Computed values

Formula, Space group, Case, Functional, Result, experimental value
SrSbO2F, "P21/m, #11", -, r²SCAN, energy above the hull (EAH) 59 meV per atom; cohesion energy 4.80 eV per atom; density 4.58 g/cm³; formation energy with SOC -2.618 eV per atom, -
CoPtNi2Al4, "I4/mmm, #139", "neutral cobalt antisite on the platinum site, 32 atoms per supercell, pure elements as reference", r²SCAN, E_f 0.79 eV, -
CaZnAsF, P4/nmm, -, HSE06 + spin-orbit coupling, intrinsic electrical conductivity in the a direction divided by the relaxation time at 900 K 0.00018 ×10¹⁸ per Ω m s; c-axis electrical conductivity per relaxation time σ/τ of the undoped material at 900 K 9.6e-06 ×10¹⁸ per Ω m s, -
B1 magnesia(1 0 0) slab, -, -, r²SCAN, surface ionisation energy 5.44 eV, "surface ionisation energy = 6.7 eV (rock-salt, (100) face)"
TlGeS2, "Pnma, #62", "chlorine dopant on a sulfur site, Wyckoff 4c, x = 0.01, y = 0.25, z = 0.92, in the chemical potential limit that most favors the defect", r2SCAN+rVV10 with HSE06 band edges, ΔH_f (E_F = E_VBM + E_g/2) 0.56 eV, -
LaPtAlO6, "P312, #149", -, PBEsol, average volume per atom 12.8 Å^3/atom, -
Li4Mn3Cr(PO4)4, "Pm, #6", -, HSE06, formation energy per atom -2.38 eV per atom, -
Sm2Fe2O3Se2, "I4/mmm, #139", -, r²SCAN, valence-band separation E_v1 − E_v2 within the VBM spin channel 0.20 eV, -
BaAu2Si2, I4/mmm, -, r²SCAN, minimum Si–Si interatomic distance 2.47 Å; d_NN(Au–Si) 2.64 Å; d_NN(Ba–Au) 3.42 Å, -
BaLa14Y, "Amm2, #38", -, r²SCAN, Y 4d orbital occupancy per atom 1.8; DOS-weighted average of E − E_F over occupied Y 4d states -0.79 eV, -
RbMnCrSe3, "P21/m, #11", -, r²SCAN, T_MF 858 K; Weiss constant θ -1090 K; max. magnon speed 31 km/s; magnon velocity (minimum) 3.9 km/s, -
AcAl3, "P63/mmc, #194", elements: metals, r²SCAN, minimum swap energy ΔE_swap over pairs of unlike atoms 3.85 eV, -
MgS, P63mc, started as P63mc, PET-OMAD-S (machine-learned potential), formation energy per atom -1.42 eV per atom, "MgS (Fm-3m): formation enthalpy = -345 kJ/mol (298 K, thermochemical tables)"
Y3Ru2Zn3, "Cmcm, #63", -, r²SCAN, resistivity–mean free path product along the worst axis 27.0 ×10⁻¹⁶ Ω m², -
Yb(OH)2Cl, "Pnma, #62", -, r2SCAN+rVV10, electric field gradient V_zz at Cl -5.03 ×10²¹ V/m²; η_Q(Cl) 0.48; unsigned quadrupole coupling constant (QCC) of Cl 9.94 MHz; highest Cl NQR frequency 5.16 MHz, -
rock-salt thorium monophosphide, -, -, r²SCAN, bare Drude plasma energy 5.63 eV; first (lowest) plasmon energy 5.68 eV; solar energy absorption of an opaque layer 49 %; visible light transmission (VLT) through a 10 nm film 69 %; average interband contribution to Im(ε) in the 800–2500 nm range 5.9, -